{"compound": "ZnCu3Mg2S6", "space_group": "P2/m", "method": "r²SCAN", "volume [Å³/atom]": 16.1}
{"compound": "HfAgSn", "space_group": "P63mc", "method": "r²SCAN+SOC", "volume [Å³/atom]": 20.2}
{"compound": "Ta6VFe", "space_group": "Pmmm", "method": "PET-OMat-S (machine-learned potential)", "volume [Å³/atom]": 16.7}
{"compound": "TaTiC2", "space_group": "P4/mmm", "method": "r²SCAN", "volume [Å³/atom]": 10.7}
{"compound": "CO2-III", "space_group": "Cmce", "method": "r²SCAN+D3(BJ)", "remark": "doubtful: two programs disagree under rVV10", "volume [Å³/atom]": 13.9, "expt.": "CO2 (Pa-3): volume = 14.82 Å³/atom (150 K, diffraction)"}
{"compound": "NpAgNaSe3", "space_group": "Cmcm", "method": "r²SCAN+rVV10", "volume [Å³/atom]": 25.0}
{"compound": "K3LaAs2O8", "space_group": "P21", "method": "r²SCAN", "volume [Å³/atom]": 15.9}
{"compound": "Cu2POF5", "space_group": "Imm2", "method": "GGA-PBEsol", "volume [Å³/atom]": 14.3}
{"compound": "Pt7AgGe2", "space_group": "Cm", "method": "SCAN+rVV10", "volume [Å³/atom]": 15.8}
{"compound": "In2Au3Li3", "space_group": "R3m", "method": "r²SCAN", "volume [Å³/atom]": 17.4}
{"compound": "Co2FeScC", "space_group": "P4/mmm", "method": "r²SCAN", "volume [Å³/atom]": 11.3}
{"compound": "Ag2SiSe3", "space_group": "Cm", "method": "r²SCAN", "volume [Å³/atom]": 24.6}
{"compound": "Al6MnC4", "space_group": "P-3m1", "method": "r²SCAN", "volume [Å³/atom]": 12.6}
{"compound": "Nb7Ir6", "space_group": "R-3m", "method": "PET-OMAD-S (machine-learned potential)", "volume [Å³/atom]": 16.2}
{"compound": "ordered Ta0.75Nb0.25C", "space_group": "Cmmm", "method": "r²SCAN", "volume [Å³/atom]": 11.2}
{"compound": "Cs2SeI4", "space_group": "I4/mmm", "system": "-2.4% (001) biaxial strain", "method": "CHGNet 0.3.0+D3(BJ) (machine-learned potential)", "volume [Å³/atom]": 48.4}
{"compound": "ordered Ta0.5Nb2.5Ga", "space_group": "P-4m2", "method": "r²SCAN", "volume [Å³/atom]": 17.2}
{"compound": "1T-NbTe2", "system": "uniaxial strain ∥ [11-20]: -2.4%", "method": "PBEsol+D3(BJ)-ATM", "volume [Å³/atom]": 23.5, "expt.": "unstrained NbTe2 (C2/m): volume = 26.20 Å³/atom (diffraction)"}
{"compound": "Sn3Y5S", "space_group": "P63/mcm", "method": "r²SCAN", "volume [Å³/atom]": 26.2}
{"compound": "In2CdGeSb4", "space_group": "I-42m", "method": "r²SCAN+rVV10", "volume [Å³/atom]": 32.9}
{"compound": "NaMg2InSe4", "space_group": "C2", "method": "PET-MAD-S 1.6+D3(BJ) (machine-learned potential)", "volume [Å³/atom]": 27.7}
{"compound": "Pt2YLa", "space_group": "Amm2", "method": "r²SCAN", "volume [Å³/atom]": 23.7}
{"compound": "TlK4I5", "space_group": "I4/m", "method": "r²SCAN+rVV10", "volume [Å³/atom]": 42.8}
{"compound": "LaPr3Ga4O12", "space_group": "Pm", "method": "r²SCAN", "volume [Å³/atom]": 11.7}